Calculated properties

Br6 K2 S1 (Fm$\bar{3}$m) | r2SCAN+rVV10 shifted to the HSE06 gap | long-wavelength index of refraction: 2.48 | ion-clamped dielectric constant: 6.14 | RI at 589 nm: 3.05 | direct absorption onset at α = 1 μm⁻¹: 2.29 eV | theoretical absorption onset relative to the band gap: 0.38 eV | direct absorption onset at α = 10 μm⁻¹: 2.37 eV
As2 Ba6 Br3 I1 (C2/m) | r2SCAN+rVV10 | density of states at the Fermi level: 0.36 per eV per atom
ordered Ta$_{0.5}$Nb$_{0.5}$Ru (P4/mmm) | r2SCAN | volume per atom: 15.9 Å^3/atom
CuIn3P2S2 (P-4m2) | r2SCAN | rms displacement of Cu along c at 298 K: 0.144 Å | rms displacement of Cu perpendicular to c at 298 K: 0.134 Å | rms displacement of In along c at 298 K: 0.102 Å | rms displacement of In perpendicular to c at 298 K: 0.100 Å | rms displacement of P along c at 298 K: 0.095 Å | rms displacement of P perpendicular to c at 298 K: 0.095 Å
Li8MnO6 (R-3) | r2SCAN+U | hole effective mass in the ab plane: 7.1 m_e | m$_h$* along c: 1.7 m_e
Fe1 Ge4 La2 Ni1 (Amm2) | r2SCAN | magnetic moment: 0.00 μB/atom
lithium metagermanate (Li$_2$GeO$_3$) (Cc) | MACE-MPA-0+D3(BJ) (machine-learned potential) | volume per atom: 10.7 Å^3/atom [expt.: Li2GeO3 (Cmc21): volume 10.66 Å³/atom (diffraction)]
Ge2 Li1 N3 (Cmc2$_1$) | r2SCAN | average phonon frequency of the Li atoms: 402 1/cm | average phonon frequency of the Ge atoms: 283 1/cm | average phonon frequency of the N atoms: 594 1/cm
Al1 As3 Ga3 N1 (Pm), (001) biaxial strain, ε = +0.5% | r2SCAN | min. optical phonon freq. at Γ (imag. as negative): 58.95 1/cm
S3 Sb3 Se1 (P$\bar{1}$), n-type conduction | r2SCAN + SOC (remark: The undoped crystal's own electrons and holes change the coefficient by 10 μV/K or more up to 10²¹ per cm³ at 300 K, up to 10²¹ at 600 K and up to 10²¹ at 900 K, and the second set's often at heavier doping and lower temperature too. Those values, of which some even have their sign reversed, hang on the overlap, and on giving electrons and holes the same relaxation time. r2SCAN can close a real gap. HSE06 gives these bands no gap) | peak τ-scaled power factor σS²/τ at 300 K: 0.0082 ×10¹⁰ W/(m K² s) | peak τ-scaled power factor σS²/τ at 600 K: 0.084 ×10¹⁰ W/(m K² s) | peak τ-scaled power factor σS²/τ at 900 K: 0.28 ×10¹⁰ W/(m K² s)
forsterite (magnesium orthosilicate) | HSE06 | theoretical VBM–CBM gap: 6.70 eV [expt.: band gap 8.8 eV (forsterite)]
ordered AlSb$_{0.125}$As$_{0.875}$ (F$\bar{4}$3m), Sb self-interstitial (Sb$_{\mathrm{i}}$) | HSE06 | PL FWHM (300 K, hole capture, initial charge 0): 0.39 eV